Computed values

With r2SCAN meta-GGA, we obtain for orthorhombic RbNb$_3$O$_2$N$_4$ (space group Immm, orthorhombic) a formation energy of -1.59 eV/atom.
Calculations on MgCNi3 (space group Pm-3m) (-3% biaxial strain in the (001) plane) with r2SCAN meta-GGA yield a density of states within about 0.2 eV of the Fermi level of 0.792 states/eV per atom, a Drude plasma energy (mean over directions) of 3.584 eV, a Drude plasma energy (in the basal plane) of 3.584 eV, a Drude plasma energy (along c) of 3.585 eV, a resistivity times mean free path, ρλ (mean over directions) of 10.44 10⁻¹⁶ Ω m² and a resistivity times mean free path, ρλ (in the basal plane) of 10.65 10⁻¹⁶ Ω m². Experimentally, unstrained MgCNi3 (Pm-3m) has a plasma energy of 2.11 eV (polycrystal, 300 K, Drude-Lorentz fit to infrared conductivity).
Calculations on monoclinic LaIO$_4$ (space group Pc, monoclinic) with r²SCAN+D4 yield a density of 5.94 g/cm³ and an energy above competing phases of 41 meV/atom.
With r2SCAN meta-GGA, we obtain for trigonal Sn$_3$As$_2$ (space group P$\bar{3}$m1, trigonal) a magnetic moment of 0.00 μB/atom.
Calculations on rocksalt MgO with PBE0@PBE yield a computed band gap of 7.15 eV. In the lab, it shows a band gap of 7.67 eV (ground-state structure, not zinc-blende).
With a calculation of effective masses (r²SCAN on HSE06's structure, without spin-orbit coupling), we obtain for SrZn2As2 (space group P-3m1) a mean hole mass of 0.34 mₑ, a density-of-states mass of the electrons of 0.50 mₑ, an electron mass in the lightest direction of 0.11 mₑ, an electron mass in the heaviest direction of 12.09 mₑ, an electrons' distance to the next band at their edge of 0.57 eV and a density-of-states mass of the holes of 0.67 mₑ.
With DFT (PBEsol), we obtain for trigonal Al$_2$InN$_3$ (space group P$\bar{3}$m1, trigonal) a long-wavelength refractive index (mean over directions) of 2.566.
Calculations on rhombohedral CdFeBr$_4$ (space group R$\bar{3}$m, rhombohedral) with r²SCAN+rVV10 yield a largest atomic moment of 3.58 μB and a magnetisation of 0.00 T.
With PBE+D3(BJ), we obtain for a nanosheet of monoclinic Sb$_6$STe$_8$ (space group C2/m, monoclinic) (1 layer) a cleavage energy of 0.44 J/m2.
Calculations on orthorhombic MgBe$_2$Br$_6$ (space group Pmm2, orthorhombic) with r²SCAN, of the electrons alone yield a birefringence of 0.065 and a refractive index of 1.777.
With r2SCAN meta-GGA, we obtain for orthorhombic FePO$_4$ (space group C222, orthorhombic) a largest atomic moment of 3.75 μB, a magnetisation of 0.00 T and a lead of parallel spins over the best other order of -48 meV per magnetic atom. Experimentally, FePO4 (Pnma) has an ordered moment of 4.15 μB (for Fe, at 2 K, by neutron diffraction, on a powder).
Calculations on trigonal NiZr$_4$S$_8$ (space group P3m1, trigonal) (transition: Néel) with r²SCAN linear response yield a Curie-Weiss temperature by linear response of -14 K.